Computed values

Na2ZnTiO4 (C2), no spin; r²SCAN+U; mean atomic volume: 10.6 Å3/atom
VNi3O5 (R-3m); r²SCAN+U; mean atomic volume: 10.0 Å3/atom
KTaO3 (Pm-3m); MACE-MPA-0 (machine-learned potential); mean atomic volume: 13.1 Å3/atom [measured: volume = 12.69 Å³/atom (298 K, diffraction)]
RhCdTe (F-43m); SOGGA; mean atomic volume: 20.7 Å3/atom
Al2InPt5Ca2 (P4/mbm); r²SCAN; mean atomic volume: 17.9 Å3/atom
SrMn4Cm3O12 (Pm); r²SCAN+U; mean atomic volume: 11.6 Å3/atom
Heusler InZrPd2; MACE-MPA-0 (a learned potential that was trained on PBE), at its own relaxed structure and not DFT's; mean atomic volume: 18.3 Å3/atom
RuFeMg2As2 (C2/m); r²SCAN; mean atomic volume: 16.6 Å3/atom
AuCu9Ca2 (P-6m2); r²SCAN; mean atomic volume: 15.3 Å3/atom
Fe4Sc3Ge4 (Immm); r²SCAN; mean atomic volume: 15.9 Å3/atom
Ru19Gd5P12 (P-62m); r²SCAN; mean atomic volume: 14.9 Å3/atom
Zn2La8Si (C2/m); r²SCAN; mean atomic volume: 30.7 Å3/atom
Sc3LaSe4O4 (C2); r²SCAN; mean atomic volume: 17.0 Å3/atom
SbBiTeSe2 (Cm); LDA; mean atomic volume: 28.6 Å3/atom
In3ZnAsTe4 (P1); PBEsol+D3(BJ); mean atomic volume: 30.0 Å3/atom
monoclinic Ga2S3; LDA; mean atomic volume: 20.4 Å3/atom [measured: volume = 21.34 Å³/atom (294 K, diffraction)]